Simulation summary

compound & space group & method & remark & result & observed \\
\hline
HfMoO₄ & C2/m & r2SCAN+U & - & E_hull 56 meV atom⁻¹; crystallographic density D_x 7.72 g/cm^3; ΔH_f (incl. SOC) -2.918 eV/atom & - \\
C₁₁H₁₄ClN₃O & P2₁ & r2SCAN+rVV10 & - & E_hull 136 meV atom⁻¹; E_coh 4.77 eV/atom; crystallographic density D_x 1.47 g/cm^3 & - \\
Zn₄O₃S & I4̄2m & r²SCAN & - & E_hull 68 meV atom⁻¹; E_coh 3.58 eV/atom; crystallographic density D_x 5.29 g/cm^3 & - \\
NaHgBrF₂ & P2₁/m & r2SCAN+rVV10 & - & E_hull 47 meV atom⁻¹; E_coh 2.83 eV/atom; crystallographic density D_x 5.88 g/cm^3; ΔH_f (incl. SOC) -1.799 eV/atom & - \\
RbSnIO6 & P6322 & r²SCAN & - & E_hull 38 meV atom⁻¹; E_coh 3.63 eV/atom; crystallographic density D_x 4.60 g/cm^3; ΔH_f (incl. SOC) -1.135 eV/atom & - \\
β-bismuth trifluoride & - & r²SCAN & - & E_hull 21 meV atom⁻¹; E_coh 3.82 eV/atom; crystallographic density D_x 8.32 g/cm^3; ΔH_f (incl. SOC) -2.436 eV/atom & formation enthalpy = -899.6 kJ/mol (solution calorimetry); BiF3 (cubic, Fm-3m): density = 8.3 g/cm³ (298 K); BiF3 (phase not stated): cohesive energy = 3.47 eV per atom (heats of formation) \\
RbNa₂LaBr₆ & R3 & r2SCAN+rVV10 & - & E_hull 62 meV atom⁻¹; E_coh 3.62 eV/atom; crystallographic density D_x 3.64 g/cm^3 & - \\
K2AgAuO4 & Amm2 & r²SCAN & - & E_hull 12 meV atom⁻¹; E_coh 3.26 eV/atom; crystallographic density D_x 4.92 g/cm^3; ΔH_f (incl. SOC) -0.854 eV/atom & - \\
Rb₅AgP₂ & P6₃/mmc & r2SCAN+rVV10 & - & E_hull 0.0 meV atom⁻¹; E_coh 2.16 eV/atom; crystallographic density D_x 3.45 g/cm^3 & - \\
C₁₂H₁₆CoN₂O₆ & C2/c & r2SCAN+rVV10 & - & E_hull 160 meV atom⁻¹; E_coh 4.79 eV/atom; crystallographic density D_x 1.71 g/cm^3 & - \\
BaSr₄Ti₅O₁₅ & P4/mmm & r²SCAN & - & E_hull 3 meV atom⁻¹; E_coh 6.45 eV/atom; crystallographic density D_x 5.31 g/cm^3 & Ba0.2Sr0.8TiO3 (alloy, cubic perovskite, Pm-3m): density = 5.317 g/cm³ (ceramic, X-ray (theoretical) density from measured unit cell volume, X-ray diffraction) \\
Mg₂ZnAs₂ & Ibam & r²SCAN & - & E_hull 83 meV atom⁻¹; E_coh 2.66 eV/atom; crystallographic density D_x 4.44 g/cm^3 & - \\
thorium diselenide & Pnma & r2SCAN+rVV10 & - & E_hull 0.0 meV atom⁻¹; E_coh 5.96 eV/atom; crystallographic density D_x 8.48 g/cm^3; ΔH_f (incl. SOC) -2.032 eV/atom & density = 8.5 g/cm³ (PbCl2 type, X-ray density, X-ray diffraction) \\
C4H12N2O10Se2V2 & P21/c & r2SCAN+rVV10 & - & E_hull 232 meV atom⁻¹; E_coh 4.41 eV/atom; crystallographic density D_x 2.88 g/cm^3 & - \\
Na₄Bi₂O₅ & P1̄ & r²SCAN & - & E_hull 12 meV atom⁻¹; E_coh 3.62 eV/atom; crystallographic density D_x 5.70 g/cm^3; ΔH_f (incl. SOC) -1.459 eV/atom & - \\
Tl2PbGeBr6 & P21/c & r2SCAN+rVV10 & - & E_hull 31 meV atom⁻¹; E_coh 2.94 eV/atom; crystallographic density D_x 5.96 g/cm^3; ΔH_f (incl. SOC) -0.797 eV/atom & - \\
TlIrTeO₆ & Imma & r²SCAN & - & E_hull 44 meV atom⁻¹; E_coh 4.10 eV/atom; crystallographic density D_x 8.03 g/cm^3; ΔH_f (incl. SOC) -0.913 eV/atom & - \\
PbVO2(PO4) & P21/c & r²SCAN & - & E_hull 0.0 meV atom⁻¹; E_coh 5.39 eV/atom; crystallographic density D_x 5.49 g/cm^3; ΔH_f (incl. SOC) -2.245 eV/atom & - \\
K₂BeI₄ & P2₁/m & r2SCAN+rVV10 & - & E_hull 0.0 meV atom⁻¹; E_coh 2.91 eV/atom; crystallographic density D_x 3.74 g/cm^3; ΔH_f (incl. SOC) -1.243 eV/atom & - \\
Mn2(PO4)F & C2/c & r2SCAN+U & - & E_hull 0.0 meV atom⁻¹; crystallographic density D_x 3.87 g/cm^3 & - \\
Ba₅Co₅O₁₃Cl & C2/m & r2SCAN+U & One structure of this formula that might lie lower, Ba5Co5O13Cl (from the Materials Project, space group P6_3/mmc, with 48 atoms in its primitive cell), went uncalculated, so the energy above the hull may be too low & E_hull 4 meV atom⁻¹ & - \\
Ag3Bi3SnS8 & R-3m & r²SCAN & - & E_hull 8 meV atom⁻¹; E_coh 3.17 eV/atom; crystallographic density D_x 6.30 g/cm^3; ΔH_f (incl. SOC) -0.287 eV/atom & - \\
InTiSn₂Cl₈ & P1̄ & r2SCAN+U+rVV10 & - & E_hull 74 meV atom⁻¹; crystallographic density D_x 3.34 g/cm^3; ΔH_f (incl. SOC) -1.298 eV/atom & - \\
RbCuFe(PO₄)₂ & P2₁/c & r2SCAN+U & - & E_hull 0.0 meV atom⁻¹; crystallographic density D_x 3.95 g/cm^3 & - \\
Mg₂Nb₂O₇ & P1̄ & r²SCAN & - & E_hull 45 meV atom⁻¹; E_coh 6.24 eV/atom; crystallographic density D_x 4.12 g/cm^3 & - \\
Tm₅Ru₂O₁₂ & C2/m & r²SCAN & 4f levels left out & E_hull 0.0 meV atom⁻¹; crystallographic density D_x 8.67 g/cm^3; total moment (4f moments not included) 0.00 μB per formula unit & - \\
EuUO₃ & Pnma & r2SCAN+U & - & E_hull 29 meV atom⁻¹; crystallographic density D_x 9.17 g/cm^3 & - \\
Ga₂Se₂S & Cc & r²SCAN & - & E_hull 15 meV atom⁻¹; E_coh 3.46 eV/atom; crystallographic density D_x 4.56 g/cm^3 & - \\
MgHgS₂ & Cm & r²SCAN & - & E_hull 61 meV atom⁻¹; E_coh 2.92 eV/atom; crystallographic density D_x 5.41 g/cm^3; ΔH_f (incl. SOC) -0.904 eV/atom & - \\
C₇H₉N₃S & P2₁/c & r2SCAN+rVV10 & - & E_hull 206 meV atom⁻¹; E_coh 4.65 eV/atom; crystallographic density D_x 1.43 g/cm^3 & - \\
Re₂PCl₁₃ & P2₁/m & r2SCAN+rVV10 & - & E_hull 0.0 meV atom⁻¹; E_coh 3.20 eV/atom; crystallographic density D_x 3.49 g/cm^3; ΔH_f (incl. SOC) -0.907 eV/atom & - \\
Rb₂HgNiF₆ & Fm3̄m & r2SCAN+U & - & E_hull 0.0 meV atom⁻¹; crystallographic density D_x 5.71 g/cm^3; ΔH_f (incl. SOC) -2.416 eV/atom & - \\